Calculated properties

Q: What does r²SCAN give for RhPd3Sn4 intermetallic in Pm, No. 6?
A: The 4d orbital population per Rh atom (occupied states) is 8.5, the Rh 4d-band center vs. EF (occupied states) is -2.47 eV, the 4d orbital population per Pd atom (occupied states) is 9.3, the Pd 4d-band center vs. EF (occupied states) is -3.53 eV, the 5s orbital population per Sn atom (occupied states) is 1.4 and the Sn 5s-band center vs. EF (occupied states) is -7.59 eV.

In the lab, La3MnGaS7 (P63) shows a volume of 22.68 Å³/atom (diffraction).
Task: estimate the r²SCAN result for La3MnGaS7 (lanthanum manganese gallium sulfide) in P63, No. 173.
Answer: average volume per atom 23 Å3/atom

Q: What does r2SCAN+rVV10 give for Er3Pd2CuIn3 intermetallic in P-62m, No. 189 (remark: 4f moments left out)?
A: The total magnetic moment per atom is 0.0 μB per atom.

Q: What does r²SCAN give for SrMnIrSi2 in I-4m2?
A: The E_f is -0.7 eV per atom.

Experiment gives NiPdF6 (LiSbF6 type, R-3) a saturation moment per atom of 0.177 μB (4.2 K, magnetization vs 1/H).
Task: estimate the r2SCAN+U result for NiPdF6 in Fm-3m.
Answer: total magnetic moment per atom 0.0 μB per atom

Task: estimate the CHGNet 0.3.0 (machine-learned potential) result for TlNiScF6 (thallium nickel scandium fluoride) in P312, No. 149.
Answer: Voigt–Reuss–Hill shear modulus 9.71 GPa, Hill Young's modulus EH 26.38 GPa, elastic stiffness c11 59.08 GPa, elastic stiffness c12 35.58 GPa, elastic stiffness c13 23.14 GPa and elastic stiffness c33 29.02 GPa

Q: What does r²SCAN give for Pb_V in tetragonal MnV2O4 in I41/amd, No. 141 (substitution level 1/8) (remark: not the ground state; doubtful: the cells may differ in a second way, such as a distortion that only some of them made, so their differences needn't come from the stated change)?
A: The density of electronic states g(E) within roughly 0.4 eV on either side of the Fermi level is 0.323 states/eV per atom.

Q: What does r²SCAN give for Sr2Au8Bi intermetallic in C2/m, No. 12?
A: The ωp is 4.09 eV, the rms electron group velocity at EF is 6.77 ×10⁵ m/s, the bulk resistivity × electron mean free path is 21.8 ×10⁻¹⁶ Ω m², the ωp,min is 3.60 eV, the ωp,max is 4.60 eV and the product of bulk resistivity and mean free path (ρ0λ) along the optimal axis is 17.5 ×10⁻¹⁶ Ω m².

Q: What does r²SCAN give for Nd7O5(SeO3)4Cl3 in P-1, No. 2?
A: The valence-band separation Ev1 − Ev2 is 0.00 eV.

Q: What does r2SCAN+rVV10 give for RbS3 (rubidium sulfide) in P-1, No. 2?
A: The average electron effective mass is 1.20 m_0.

Task: estimate the r²SCAN result for Na2ZnGeO4 in Pc, No. 7 (T/K = 300).
Answer: 100 × F_cubic/F_harmonic at classical thermal displacements 19, % of heat-carrying phonon scattering from 4ph processes 9 and percentage contribution of tunneling to thermal conductivity 5

Task: estimate the r²SCAN result for a (0001) slab of LiLaTe2 (lithium lanthanum telluride) in R-3m, No. 166.
Answer: surface ionization potential (IP) 5.0 eV

Q: What does r²SCAN give for BaMg4Zn4 intermetallic in P42/nmc, No. 137?
A: The elastic stiffness constant C11 is 53.0 GPa, the elastic stiffness constant C12 is 46.0 GPa, the elastic stiffness constant C13 is 20.2 GPa, the elastic stiffness constant C33 is 86.3 GPa and the elastic stiffness constant C66 is 33.8 GPa.

Task: estimate the EAM (force field) result for FePd3Ni12 intermetallic in P4/mmm, No. 123.
Answer: Voigt–Reuss–Hill shear modulus 64.11 GPa, Hill Young's modulus EH 169.4 GPa, elastic stiffness c11 207.5 GPa, elastic stiffness c12 133.4 GPa, elastic stiffness c13 135.4 GPa and elastic stiffness c33 197.9 GPa

Task: estimate the HSE06 + spin-orbit coupling result for Mg0.3125Zn0.6875O/Mg0.375Cd0.0625Zn0.5625O on ZnO(0001).
Answer: CBM of the second layer relative to the first layer -0.109 eV, computed bandgap of the first layer 3.149 eV and computed bandgap of the second layer 3.101 eV

Q: What does r²SCAN give for MoNi2Au intermetallic in P4/mmm, No. 123?
A: The Fermi-level density of states is 0.63 per eV per atom.

Task: estimate the HSE12 result for InSnO3 (indium tin oxide) in P-31m, No. 162 (-0.8% (0001) biaxial strain).
Answer: computed energy gap 2.7 eV

In experiments on AlN (wurtzite, P63mc), the formation enthalpy is -318.4 kJ/mol (300 K).
Q: What does r2SCAN0 give for AlN in F-43m?
A: The E_f is -1.7 eV per atom.

Q: What does r2SCAN+U give for Ca2LuWO6 (calcium lutetium tungsten oxide) in C2/m, No. 12?
A: The average volume per atom is 13 Å3/atom.

Q: What does PET-MAD-S 1.6 (machine-learned potential) give for Ag2CdGeSe4 in I-4, No. 82?
A: The Voigt–Reuss–Hill shear modulus is 12.51 GPa, the Hill Young's modulus EH is 34.56 GPa, the elastic stiffness c11 is 60.23 GPa, the elastic stiffness c12 is 43.99 GPa, the elastic stiffness c13 is 43.14 GPa and the elastic stiffness c33 is 55.82 GPa.

Q: What does r2SCAN+rVV10 give for Rb2MnSnSe4 (rubidium manganese tin selenide) in Fddd, No. 70?
A: The modulus of the Mn atomic spin moment with SO coupling is 4.28 μ_B.

Experiment gives unstrained Sb2Se2Te (R3m) a volume of 28.79 Å³/atom (diffraction).
Q: What does LDA give for Sb2Se2Te in R-3m (-1% uniaxial strain along [0001])?
A: The average volume per atom is 27 Å3/atom.

Q: What does r2SCAN with HSE06 band edges give for Cl_O in scheelite-type potassium pertechnetate (growth conditions most conducive to defect formation)?
A: The ΔEf(q = +1) with the Fermi energy at the VBM is -1.12 eV, the ΔEf(q = 0) with the Fermi energy at the VBM is 1.71 eV and the ΔEf(q = -1) with the Fermi energy at the VBM is 6.11 eV.

Q: What does r²SCAN give for cubic barium zirconate (gap: HSE06, wavelength: 589, thickness: 500)?
A: The computed Kane energy at the minimum direct band gap is 0.78 eV.

Q: What does r2SCAN with HSE06 band edges give for Mn on the Y site in scheelite-type yttrium orthovanadate?
A: The N_unpaired (q = +4) is 0.00, the N_unpaired (q = +1) is 3, the N_unpaired (q = 0) is 4 and the N_unpaired (q = -1) is 5.

Task: estimate the r2SCAN + spin-orbit coupling result for conduction electrons in ZrTeO5 in C2/c, No. 15.
Answer: peak τ-scaled power factor σS²/τ at 300 K 3.7 ×10¹⁰ W/(m K² s), peak τ-scaled power factor σS²/τ at 600 K 10 ×10¹⁰ W/(m K² s) and peak τ-scaled power factor σS²/τ at 900 K 21 ×10¹⁰ W/(m K² s)

Q: What does PBEsol give for potassium aluminate in P63/mmc, No. 194 (remark: without LO-TO splitting)?
A: The top zone-centre optical mode is 765 cm-1.

Task: estimate the r²SCAN result for FrDy2AlO5 (francium dysprosium aluminum oxide) in P21/c, No. 14 (remark: 4f moments left out).
Answer: total magnetic moment per atom 0.0 μB per atom

Q: What does r2SCAN + spin-orbit coupling give for conduction electrons in Zr2Ni2InBi intermetallic in I-42d, No. 122 (remark: The undoped crystal's own electrons and holes change the coefficient by 10 μV/K or more up to 10¹⁹ per cm³ at 600 K and up to 10²⁰ at 900 K, and the second set's often at heavier doping and lower temperature too. Those values hang on the gap, and on giving electrons and holes the same relaxation time. HSE06 gives these bands a gap of 0.50 eV)?
A: The thermoelectric power at 900 K and a carrier density of 1e+18 cm⁻³ is -170 μV K⁻¹, the thermoelectric power at 900 K and a carrier density of 1e+19 cm⁻³ is -242 μV K⁻¹, the thermoelectric power at 900 K and a carrier density of 1e+20 cm⁻³ is -297 μV K⁻¹ and the thermoelectric power at 900 K and a carrier density of 1e+21 cm⁻³ is -131 μV K⁻¹.

Q: What does GFN1-xTB (tight binding) give for ordered Sn0.375Si0.125Ge0.5 in Amm2, No. 38?
A: The average volume per atom is 26 Å3/atom.

Q: What does r²SCAN give for VCoPdPt intermetallic in I-4m2, No. 119?
A: The total magnetic moment per atom is 0.1 μB per atom.

Task: estimate the r2SCAN+rVV10 result for ZrTaSe4 (zirconium tantalum selenide) in C2/m, No. 12 (remark: metallic, and in good metals electrons carry most of the heat).
Answer: Pugh's ratio B/G 1.43, longitudinal wave speed cL 3.33 km s⁻¹, transverse acoustic velocity 2.01 km s⁻¹, average speed of sound 2.22 km s⁻¹, Debye temperature 230 K and minimum lattice thermal conductivity 0.50 W/(m K)